DFT results

Task: estimate the r2SCAN result for anosovite-type tritantalum pentanitride.
Answer: crystal density 9.95 g/cm3, energy above the convex hull of competing phases -114 meV/atom and crystal binding energy relative to isolated atoms 7.25 eV/atom
Experiment gives Ta3N5 (Cmcm) a density of 9.85 g/cm³.

Task: estimate the r2SCAN result for LaCu<sub>2</sub>BS<sub>4</sub> [Ama2, #40].
Answer: formation energy from the elements -1.1 eV/atom

Q: What does rev-vdW-DF2 give for a free-standing 2D crystal of In<sub>2</sub>SbCl [P-6m2, #187] (1 layer thick)?
A: The cleavage energy E<sub>cl</sub> is 0.1 J/m^2.

Task: estimate the r²SCAN+D4 result for CH3O2N [P-1].
Answer: formation energy from the elements -0.9 eV/atom

Task: estimate the PET-OMat, Reuss's bound at 300 K, on a structure that the potential relaxed and DFT didn't result for Ni<sub>2</sub>MnO<sub>4</sub> [Cmmm, #65].
Answer: Reuss-averaged bulk modulus B<sub>R</sub> at 300 K (ML potential) 128.8 GPa

Task: estimate the r2SCAN result for Zr5Mn5Si5H3 [Pmmn].
Answer: max. atomic moment 2.41 μ_B, J<sub>s</sub> 0.00 T, magnitude of the spin polarization at the Fermi level 0.0 % and min(E<sub>non</sub>-FM) − E<sub>FM</sub> -5 meV per magnetic atom

Q: What does r2SCAN give for Ac<sub>8</sub>(AsO<sub>3</sub>)<sub>7</sub>(AsO<sub>4</sub>) [Pm, #6]?
A: The volume per atom is 15 A^3/atom.

Q: What does HSE06 give for InAl<sub>2</sub>NAs<sub>2</sub> [I-4m2, #119] (+2% (001) biaxial strain, out-of-plane dimension fixed)?
A: The calculated smallest direct gap is 0.391 eV.

Q: What does r²SCAN+D4 give for Ge<sub>2</sub>ICl<sub>7</sub> [Cm, #8]?
A: The magnetization M is 0.0 μB per atom.

Q: What does r2SCAN give for BaSbBr [Pnma]?
A: The volume per atom is 36 A^3/atom.

Task: estimate the r2SCAN result for EuMn<sub>2</sub>As<sub>2</sub> [P-3m1, #164].
Answer: shear modulus of elasticity 40.9 GPa and Young modulus 99 GPa

Q: What does PBEsol with the coupling to phonons give for Ba<sub>2</sub>Bi<sub>2</sub>Sb [Imm2, #44]?
A: The electronic specific heat coefficient γ is 11.33 mJ/(mol K²).

Task: estimate the r2SCAN result for OsSi<sub>2</sub>AsP<sub>3</sub> [Cmc2<sub>1</sub>, #36].
Answer: crystal density 5.78 g/cm3 and crystal binding energy relative to isolated atoms 4.67 eV/atom

Q: What does r²SCANh give for CaSiP<sub>2</sub> [I-42d, #122]?
A: The volume per atom is 22 A^3/atom.

Q: What does PBEsol give for YCo<sub>2</sub>Si<sub>2</sub> [I4/mmm, #139] (remark: without LO-TO splitting)?
A: The top zone-centre optical mode is 416 1/cm.

Q: What does PET-MAD-S 1.6 (machine-learned potential) give for plumbous bromide [R-3m, #166] (remark: doubtful: it includes the strain energy of another functional's geometry)?
A: The formation energy from the elements is -1.2 eV/atom.
Measurements on PbBr2 (Pnma) find a formation enthalpy of -278.7 kJ/mol, or -0.9628 eV/atom (standard enthalpy quoted from a thermochemical table).

Task: estimate the HSE06 result for parascandolaite (potassium trifluoromagnesate) (+2.4% (001) biaxial strain).
Answer: calculated electronic band gap 9.2 eV

Task: estimate the r²SCAN+D4 result for As2OI4 [P-1].
Answer: magnetization M 0.0 μB per atom

Q: What does r2SCAN give for LuGaF<sub>6</sub> [R-3, #148]?
A: The calculated band gap volume deformation potential is -0.51 eV, the pressure coefficient of the energy gap (dE_g/dp) is 50.4 meV per GPa and the calculated hydrostatic deformation potential of the lowest direct gap (dE_g^dir/dlnV) is -0.30 eV.

Task: estimate the SevenNet-0 (machine-learned potential) result for delta-hafnium(III) nitride (+3% (001) biaxial strain, out-of-plane dimension fixed).
Answer: wavenumber of the lowest-lying optical phonon at the Brillouin zone centre (negative if imaginary) 285.9 1/cm

Task: estimate the PBEsol+DMFT at 600 K with a fixed double counting, paramagnetic result for AlB2-type manganese diboride.
Answer: paramagnetic DMFT band gap 0.0 eV, highest DMFT-calculated instantaneous local moment along the quantization axis 2.53 μ_B and max. long-lived local moment m<sub>z</sub> (DMFT, PM phase) 1.9 μ_B
In experiments on it, the band gap is 0 eV (a metal, no gap).

Task: estimate the r2SCAN result for CaF2-type nickel disilicide.
Answer: electron-phonon resistivity at 300 K 12 μΩ cm
Measurements on NiSi2 (Fm-3m) find a resistivity of 50 μΩ cm (approximate).

Task: estimate the MS2 result for InGaAlAs<sub>3</sub> [Imm2, #44] (lattice parameters set to InGaAlP<sub>3</sub> values).
Answer: calculated electronic band gap 1.3 eV

Q: What does PBE+D3(BJ) give for a sheet of Bi2InSbTe6 [Pm] (1 layer)?
A: The cleavage energy E<sub>cl</sub> is 0.5 J/m^2.

Task: estimate the PBEsol on HSE06 bands+SOC result for GaScAl<sub>2</sub>N<sub>4</sub> [R-3m, #166].
Answer: electron mobility averaged over all directions at 300 K 203.2 cm² V⁻¹ s⁻¹, μ<sub>n</sub> (⊥ c, T = 300 K) 219.1 cm² V⁻¹ s⁻¹, 300 K electron mobility along the crystallographic c-axis 171.4 cm² V⁻¹ s⁻¹, p-type carrier mobility at 300 K (orientational average) 100.6 cm² V⁻¹ s⁻¹, μ<sub>h</sub>,ab (300 K) 34.06 cm² V⁻¹ s⁻¹ and hole mobility along the c axis at 300 K 233.7 cm² V⁻¹ s⁻¹

Q: What does HSE06 give for SrZnCl<sub>4</sub> [I4<sub>1</sub>/a, #88]?
A: The calculated electronic band gap is 6.0 eV.

Q: What does r²SCAN+rVV10 give for WXeBr<sub>6</sub> [C2/c, #15] (spin-restricted)?
A: The crystal density is 5.01 g/cm3 and the crystal binding energy relative to isolated atoms is 2.64 eV/atom.

Task: estimate the PBE result for bismuthyl fluoride [R-3m, #166].
Answer: calculated minimum vertical gap between the valence and conduction bands 2.53 eV
Experiment gives BiOF (P4/nmm) a band gap of 3.4 eV.

Q: What does r2SCAN give for Co3NiB4 [Pmm2]?
A: The crystal density is 7.52 g/cm3, the crystal binding energy relative to isolated atoms is 5.71 eV/atom and the Fermi-level density of states is 0.437 per eV per atom.

Task: estimate the r2SCAN result for BaSbO<sub>3</sub> [Fm-3m, #225].
Answer: ε<sub>∞</sub> 6.03, wavenumber of the lowest optical phonon at the Γ point -66 1/cm and highest zone-centre phonon wavenumber with the longitudinal-optical (LO) correction 611 1/cm

Task: estimate the revPBE result for HfRuPdSi<sub>2</sub> [I-4m2, #119] (lattice parameters set to HfRuNiSi<sub>2</sub> values).
Answer: DOS within ~0.2 eV of E<sub>F</sub> 0.379 states/eV per atom

Task: estimate the HSE06 result for pyrite-type platinum dibismuthide [Pa-3, #205].
Answer: calculated electronic band gap 0.0 eV
As measured, it has a band gap of 0 eV (β, a metal, no gap).